formula, space group, system, measured, theory, remark, result
Al1 Ca1 La1, C2/m, -, -, r2SCAN meta-GGA, -, ωp 1.32 eV; √⟨v_F²⟩ 2.19 ×10⁵ m/s; electrical resistivity times electron MFP 66.8 ×10⁻¹⁶ Ω m²; min. plasma freq. 1.17 eV; Drude plasma energy (maximum over directions) 1.57 eV; figure of merit ρλ along the optimal transport axis 51.0 ×10⁻¹⁶ Ω m²
2H-molybdenum ditelluride, P63/mmc, I substitutional on Te (ITe), -, r²SCAN+rVV10 with HSE06 band edges, -, donor level (1+/0) above Ev 0.95 eV; donor level (1+/0) below Ec 0.23 eV
Gd1 Ni7 O12, Im-3, -, -, r²SCAN+U, -, mean net atomic charge of Gd from Bader analysis 2.20 e; mean net atomic charge of Ni from Bader analysis 1.47 e; mean net atomic charge of O from Bader analysis -1.04 e
Hf1 Mg1 Pd1 Zn1, F-43m, -, -, r2SCAN meta-GGA, -, ΔHf -0.46 eV per atom
GdMoO4, I41/amd, -, -, HSE06 hybrid DFT, -, calculated bandgap 1.43 eV
Au1 Li2 Sb1, F-43m, -, volume = 16.71 Å³/atom (diffraction), DFT (PBEsol), -, mean atomic volume 17.2 Å³ per atom
Ba1 Rh2 Si2, P21/c, "(110) slab, top layer Ba, then BaSi", -, r2SCAN meta-GGA, -, direction-averaged surface stress (tensile positive) 0.3 N/m
Li4Ga3Si3O12Cl sodalite, -, -, -, r2SCAN meta-GGA, -, convex hull distance ΔE_hull 5 meV atom⁻¹; cohesive energy of the solid 5.34 eV per atom; density ρ 2.97 g/cc
Hf1 In2 Zn1, P4/mmm, -, -, r2SCAN meta-GGA, -, absorptive part of the interband relative permittivity at 0.5 eV 11; absorptive part of the interband relative permittivity at 0.75 eV 15; absorptive part of the interband relative permittivity at 1 eV 15; absorptive part of the interband relative permittivity at 1.25 eV 13; absorptive part of the interband relative permittivity at 1.5 eV 15; absorptive part of the interband relative permittivity at 2 eV 30
Hg1 Mg1 Tl1 Y1, F-43m, "(110) slab, film thickness 15.3 Å", -, vdW-DF3-opt1, -, workfunction 4.01 eV
Ni1 Si2 Sr1, R-3m, "(10-10) slab, film thickness 6.7 Å", -, DFT-LDA, doubtful, density of states N(E) averaged over approximately EF ± 0.2 eV 0.522 states/eV per atom
T′-praseodymium cuprate, I4/mmm, -, -, r²SCAN+U, -, ΔHf -2.85 eV per atom
FeSi, Pm-3m, "Sn substituting for Fe, 12.5% Sn", -, PBEsol+SOC, -, density of states N(E) averaged over approximately EF ± 0.4 eV 0.629 states/eV per atom; total spin magnetic moment of the cell 2.614 Bohr magnetons; largest on-site spin moment 0.751 Bohr magnetons; largest single-atom μ_orb (magnitude) 0.007 Bohr magnetons
CsNaTc2O8, R-3m, -, -, r2SCAN meta-GGA, -, convex hull distance ΔE_hull 21 meV atom⁻¹; cohesive energy of the solid 4.88 eV per atom; density ρ 3.75 g/cc
Ag1 Ba1 O3 Y1, P21/m, -, -, r²SCAN with spin–orbit coupling, -, spin splitting ΔEVB 0.00 meV; valence-band linear Rashba/Dresselhaus spin-splitting coefficient 0.00 eV Å; magnitude of the conduction-band spin splitting 0.00 meV; conduction band spin splitting parameter αc 0.00 eV Å
amorphous HfAl2O5, -, Ti on Al's site, -, HSE06 hybrid DFT, this method missed its lab check; a learned potential made the glass, σ[ε_vert(+1→0) − E_VBM] over sites 0.27 eV; σ[ε_vert(0→+1) − E_VBM] over sites 0.22 eV; σ[ε_vert(-1→0) − E_VBM] over sites 0.47 eV